Ti3Pd2Al3 (space group Immm) by r2SCAN => energy above hull 36 meV/atom, cohesive energy 4.72 eV/atom, states at Fermi level 0.52 per eV per atom, unenhanced Sommerfeld coefficient 9.84 mJ/(mol K²), density 5.83 g/cm³
CuLa$_{7}$Br$_{12}$ (space group R-3) by r2SCAN+rVV10 => energy above hull 53 meV/atom, cohesive energy 4.41 eV/atom, states at Fermi level 0.40 per eV per atom, unenhanced Sommerfeld coefficient 19.0 mJ/(mol K²), density 4.84 g/cm³
RuAmSr$_{2}$O$_{6}$ (space group P2$_{1}$/c) by r2SCAN => energy above hull 8 meV/atom, cohesive energy 5.49 eV/atom, states at Fermi level 0.09 per eV per atom, unenhanced Sommerfeld coefficient 2.2 mJ/(mol K²), density 7.36 g/cm³, formation energy with spin-orbit coupling -2.607 eV/atom
Ir$_{4}$WTa$_{3}$ (space group Pmmm) by r2SCAN => energy above hull 19 meV/atom, cohesive energy 8.12 eV/atom, states at Fermi level 0.53 per eV per atom, unenhanced Sommerfeld coefficient 10.00 mJ/(mol K²), density 19.89 g/cm³, formation energy with spin-orbit coupling -0.581 eV/atom
Pt$_{3}$NiMn (space group Cmcm) by r2SCAN => energy above hull 20 meV/atom, cohesive energy 5.38 eV/atom, states at Fermi level 0.66 per eV per atom, unenhanced Sommerfeld coefficient 7.80 mJ/(mol K²), density 16.42 g/cm³, formation energy with spin-orbit coupling -0.383 eV/atom
Au$_{2}$Pd$_{6}$Hf (space group P4$_{2}$/mnm) by r2SCAN => energy above hull 0.0 meV/atom, cohesive energy 4.67 eV/atom, states at Fermi level 0.37 per eV per atom, unenhanced Sommerfeld coefficient 7.83 mJ/(mol K²), density 14.08 g/cm³, formation energy with spin-orbit coupling -0.479 eV/atom
AuPd$_{5}$Ti$_{6}$ (space group Immm) by r2SCAN => energy above hull 21 meV/atom, cohesive energy 4.86 eV/atom, states at Fermi level 0.78 per eV per atom, unenhanced Sommerfeld coefficient 22.0 mJ/(mol K²), density 8.99 g/cm³, formation energy with spin-orbit coupling -0.536 eV/atom
VPaCeO$_{6}$ (space group P-31c) by r2SCAN => energy above hull 156 meV/atom, cohesive energy 6.94 eV/atom, states at Fermi level 0.97 per eV per atom, unenhanced Sommerfeld coefficient 20.61 mJ/(mol K²), density 6.76 g/cm³, formation energy with spin-orbit coupling -3.387 eV/atom
Nb$_{3}$CoSe$_{6}$ (space group P6$_{3}$22) by r2SCAN => energy above hull 2 meV/atom, cohesive energy 4.85 eV/atom, states at Fermi level 0.39 per eV per atom, unenhanced Sommerfeld coefficient 9.1 mJ/(mol K²), density 6.74 g/cm³
BiZr$_{3}$ (space group P2$_{1}$/m) by r2SCAN => energy above hull 55 meV/atom, cohesive energy 5.11 eV/atom, states at Fermi level 0.83 per eV per atom, unenhanced Sommerfeld coefficient 7.84 mJ/(mol K²), density 8.31 g/cm³, formation energy with spin-orbit coupling -0.247 eV/atom
Ga$_{4}$Zn$_{2}$Ag$_{5}$ (space group C2/m) by r2SCAN => energy above hull 54 meV/atom, cohesive energy 2.58 eV/atom, states at Fermi level 0.25 per eV per atom, unenhanced Sommerfeld coefficient 6.6 mJ/(mol K²), density 8.53 g/cm³
Sn$_{3}$AlPd$_{4}$La$_{2}$ (space group P-4m2) by r2SCAN => energy above hull 35 meV/atom, cohesive energy 4.64 eV/atom, states at Fermi level 0.58 per eV per atom, unenhanced Sommerfeld coefficient 13.6 mJ/(mol K²), density 8.20 g/cm³, formation energy with spin-orbit coupling -0.874 eV/atom
Mo$_{6}$Nb$_{5}$Ti (space group Immm) by r2SCAN => energy above hull 17 meV/atom, cohesive energy 6.00 eV/atom, states at Fermi level 0.75 per eV per atom, unenhanced Sommerfeld coefficient 21.2 mJ/(mol K²), density 9.12 g/cm³
Au$_{4}$Mg$_{4}$Ba$_{3}$ (space group I-43m) by r2SCAN => energy above hull 47 meV/atom, cohesive energy 2.99 eV/atom, states at Fermi level 0.63 per eV per atom, unenhanced Sommerfeld coefficient 16.3 mJ/(mol K²), density 6.93 g/cm³, formation energy with spin-orbit coupling -0.584 eV/atom
GaInPd$_{2}$Ba (space group P4/nmm) by r2SCAN => energy above hull 31 meV/atom, cohesive energy 3.80 eV/atom, states at Fermi level 0.54 per eV per atom, unenhanced Sommerfeld coefficient 6.35 mJ/(mol K²), density 7.81 g/cm³
Be$_{2}$Fr$_{3}$F$_{8}$ (space group R-3m) by r2SCAN => energy above hull 46 meV/atom, states at Fermi level 0.82 per eV per atom, unenhanced Sommerfeld coefficient 25.0 mJ/(mol K²), density 5.56 g/cm³, formation energy with spin-orbit coupling -3.006 eV/atom
ScNiIr (space group Imma) by r2SCAN => energy above hull 20 meV/atom, cohesive energy 6.00 eV/atom, states at Fermi level 0.88 per eV per atom, unenhanced Sommerfeld coefficient 6.24 mJ/(mol K²), density 10.98 g/cm³, formation energy with spin-orbit coupling -0.734 eV/atom
Co$_{2}$Hf$_{3}$Si$_{3}$ (space group Cmcm) by r2SCAN => energy above hull 11 meV/atom, cohesive energy 6.13 eV/atom, states at Fermi level 0.50 per eV per atom, unenhanced Sommerfeld coefficient 9.52 mJ/(mol K²), density 10.2 g/cm³, formation energy with spin-orbit coupling -0.818 eV/atom
Bi$_{2}$Pt$_{3}$Sb (space group Cmcm) by r2SCAN => energy above hull 0.0 meV/atom, cohesive energy 4.36 eV/atom, states at Fermi level 0.45 per eV per atom, unenhanced Sommerfeld coefficient 6.30 mJ/(mol K²), density 13.98 g/cm³, formation energy with spin-orbit coupling -0.235 eV/atom
IrRuCoV (space group Pmmm) by r2SCAN => energy above hull 67 meV/atom, cohesive energy 5.95 eV/atom, states at Fermi level 0.88 per eV per atom, unenhanced Sommerfeld coefficient 8.32 mJ/(mol K²), density 13.1 g/cm³, formation energy with spin-orbit coupling -0.249 eV/atom
Cu7AgAu4 (space group C2/m) by r2SCAN => energy above hull 90 meV/atom, cohesive energy 3.61 eV/atom, states at Fermi level 0.26 per eV per atom, unenhanced Sommerfeld coefficient 7.3 mJ/(mol K²), density 12.81 g/cm³, formation energy with spin-orbit coupling 0.034 eV/atom
Ir$_{3}$RhCa$_{2}$P$_{4}$ (space group P-4m2) by r2SCAN => energy above hull 77 meV/atom, cohesive energy 5.42 eV/atom, states at Fermi level 0.33 per eV per atom, unenhanced Sommerfeld coefficient 7.8 mJ/(mol K²), density 9.09 g/cm³, formation energy with spin-orbit coupling -0.962 eV/atom
ScNiAs (space group P63mc) by r2SCAN => energy above hull 30 meV/atom, cohesive energy 4.91 eV/atom, states at Fermi level 0.08 per eV per atom, unenhanced Sommerfeld coefficient 0.60 mJ/(mol K²), density 6.41 g/cm³
MgPdPt (space group Pm) by r2SCAN => energy above hull 36 meV/atom, cohesive energy 4.45 eV/atom, states at Fermi level 0.39 per eV per atom, unenhanced Sommerfeld coefficient 2.76 mJ/(mol K²), density 11.8 g/cm³, formation energy with spin-orbit coupling -0.601 eV/atom
PbPd$_{3}$ (space group Pm-3m) by r2SCAN => energy above hull 0.0 meV/atom, cohesive energy 4.10 eV/atom, states at Fermi level 0.17 per eV per atom, unenhanced Sommerfeld coefficient 1.64 mJ/(mol K²), density 12.96 g/cm³, formation energy with spin-orbit coupling -0.293 eV/atom; vs measured: density = 13.32 g/cm³ (zvyagintsevite), formation enthalpy = -118 kJ/mol, or -0.307 eV per atom (by direct synthesis calorimetry)
CoNiPd14 (space group Amm2) by r2SCAN => energy above hull 33 meV/atom, cohesive energy 4.16 eV/atom, states at Fermi level 1.06 per eV per atom, unenhanced Sommerfeld coefficient 40.0 mJ/(mol K²), density 11.42 g/cm³
HgCs$_{2}$I (space group Cmcm) by r2SCAN+rVV10 => energy above hull 58 meV/atom, cohesive energy 1.90 eV/atom, states at Fermi level 0.45 per eV per atom, unenhanced Sommerfeld coefficient 4.20 mJ/(mol K²), density 4.68 g/cm³, formation energy with spin-orbit coupling -0.967 eV/atom
PdNi$_{15}$Sb$_{4}$ (space group P4/mmm) by r2SCAN => energy above hull 64 meV/atom, cohesive energy 4.26 eV/atom, states at Fermi level 0.69 per eV per atom, unenhanced Sommerfeld coefficient 32.6 mJ/(mol K²), density 9.87 g/cm³, formation energy with spin-orbit coupling -0.056 eV/atom
AlNi$_{8}$Lu$_{3}$ (space group P6$_{3}$/mmc) by r2SCAN => energy above hull 13 meV/atom, cohesive energy 4.95 eV/atom, states at Fermi level 0.72 per eV per atom, unenhanced Sommerfeld coefficient 20.4 mJ/(mol K²), density 10.17 g/cm³
Co$_{4}$EuLiP$_{4}$ (space group P4/mmm) by r2SCAN => energy above hull 8 meV/atom, cohesive energy 4.38 eV/atom, states at Fermi level 0.59 per eV per atom, unenhanced Sommerfeld coefficient 14.0 mJ/(mol K²), density 6.21 g/cm³
PdIrNb$_{2}$ (space group P4/mmm) by r2SCAN => energy above hull 60 meV/atom, cohesive energy 6.47 eV/atom, states at Fermi level 0.76 per eV per atom, unenhanced Sommerfeld coefficient 7.12 mJ/(mol K²), density 12.64 g/cm³, formation energy with spin-orbit coupling -0.447 eV/atom
CuHfLaAs$_{3}$ (space group P2$_{1}$/m) by r2SCAN => energy above hull 23 meV/atom, cohesive energy 4.82 eV/atom, states at Fermi level 0.38 per eV per atom, unenhanced Sommerfeld coefficient 5.34 mJ/(mol K²), density 7.44 g/cm³, formation energy with spin-orbit coupling -1.025 eV/atom